LDA run on B2 PdCu in Pm-3m, +1% uniaxial strain along [110] finished: mean atomic volume = 12.7 Å³/atom; vs experiment: unstrained PdCu (Pm-3m): volume 13.34 Å³/atom (diffraction)
HSE06 run on ScTiN2 in I41/amd finished: mean atomic volume = 10.2 Å³/atom
PBEsol run on AlB2-type titanium diboride finished: mean atomic volume = 8.4 Å³/atom; vs experiment: volume 8.59 Å³/atom (diffraction)
PBE run on La2LuGaO6 in P21/c finished: mean atomic volume = 13.6 Å³/atom
r2SCAN run on ThNbAsH in P4/nmm finished: mean atomic volume = 17.8 Å³/atom
r2SCAN run on Ta3Co2SiC in Fd-3m finished: mean atomic volume = 12.8 Å³/atom
PBEsol run on TaTiC2 in P4/mmm, 1 + 1 superlattice finished: mean atomic volume = 10.5 Å³/atom
SevenNet-0 (machine-learned potential) run on Ge3Si3N8 in R-3m, +1.5% biaxial strain in the (0001) plane finished: mean atomic volume = 9.6 Å³/atom
r2SCAN+U run on tetragonal zircon bismuth vanadate in I41/amd finished: mean atomic volume = 14.3 Å³/atom; vs experiment: volume 14.63 Å³/atom (diffraction)
r2SCAN run on NbMoHfC in P-6m2 finished: mean atomic volume = 15.5 Å³/atom
PBE run on K2FeF5 in C2/m finished: mean atomic volume = 15.9 Å³/atom; vs experiment: volume 15.10 Å³/atom (296 K, diffraction)
r2SCAN+U run on Cs2CdCoO4 in P21/m finished: mean atomic volume = 19.1 Å³/atom
r2SCAN+D4 run on tetraphosphorus trisulfide diiodide in Cm finished: mean atomic volume = 30.2 Å³/atom; vs experiment: P4S3I2 (P-1): volume 29.18 Å³/atom (diffraction)
CHGNet 0.3.0 (machine-learned potential) run on Nb3ZrCN3 in Pm finished: mean atomic volume = 11.4 Å³/atom
r2SCAN+rVV10 run on BaHg2O2 in Cmcm finished: mean atomic volume = 21.4 Å³/atom
r2SCAN+U run on Co2F7 in C2/c finished: mean atomic volume = 13.3 Å³/atom
r2SCAN+U run on Cr2TiO5 in Cc finished: mean atomic volume = 10.2 Å³/atom
MACE-MPA-0 (machine-learned potential) run on AgSn2 in Fm-3m finished: mean atomic volume = 26.5 Å³/atom
r2SCAN run on K2MgF4 in I4/mmm finished: mean atomic volume = 14.6 Å³/atom
PBEsol run on YRu2Si2 in I4/mmm finished: mean atomic volume = 16.3 Å³/atom
PET-OMAD-S (machine-learned potential) run on WSi3C4 in P3m1 finished: mean atomic volume = 10.9 Å³/atom
PBEsol run on LiNbO3-type lithium tantalate finished: mean atomic volume = 10.5 Å³/atom; vs experiment: volume 10.57 Å³/atom (293 K, diffraction)
r2SCAN run on KMoF4 in P4/mbm finished: mean atomic volume = 16.7 Å³/atom
r2SCAN run on bcc niobium, -2% uniaxial strain along [110] finished: mean atomic volume = 18.0 Å³/atom; vs experiment: unstrained Nb (Im-3m): volume 18.07 Å³/atom (diffraction)